DFT results

formula, space group, system, functional, atomic volume [Å³/atom], experiment
CuSO4, P-1, -, r2SCAN, 12.5, CuSO4 (Pnma): volume = 11.30 Å³/atom (diffraction)
ZrS, P4/nmm, +0.8% biaxial strain in the (110) plane, PBEsol, 17.5, unstrained ZrS (P4/nmm): volume = 19.88 Å³/atom (diffraction)
Ba2CaB2O6, "C2/m, no. 12", -, r2SCAN, 13.8, volume = 13.76 Å³/atom (diffraction)
titanium(II) selenide, "P-6m2, no. 187", -, r2SCAN, 17.1, TiSe (P63/mmc): volume = 17.06 Å³/atom (diffraction)
AsGa3N4, "Pmm2, no. 25", -, MS-B86bl, 12.6, -
copper zinc tin sulphide, "I-42m, no. 121", -, PBEsol, 19.4, "Cu2ZnSnS4 (I-4): volume = 20.02 Å³/atom (293 K, diffraction)"
TiZrTe4, "P2/m, no. 10", +2.4% (100) biaxial strain, rVV10, 30.6, -
VCeOSe2, "C2/m, no. 12", -, r2SCAN, 18.7, -
UCo2N2, "P-3m1, no. 164", -, r2SCAN, 11.5, -
Fr3Ag2F6, I4/mmm, -, r2SCAN, 22.0, -
In4NPAs2, "P-42m, no. 111", -, HSE06, 24.0, -
SnPt2O6, "Pm, no. 6", -, r2SCAN, 12.5, -
NaCoNbS3, P21/m, -, r2SCAN, 18.4, -
Sc3CO2, "Immm, no. 71", -, r2SCAN, 11.6, -
TiIn2CaO6, "R3, no. 146", -, r2SCAN, 12.2, -
Zn2Cd4MgTe7, "Imm2, no. 44", under uniaxial strain of -1% in the [100] direction, PET-MAD-S 1.6 (machine-learned potential), 32.8, -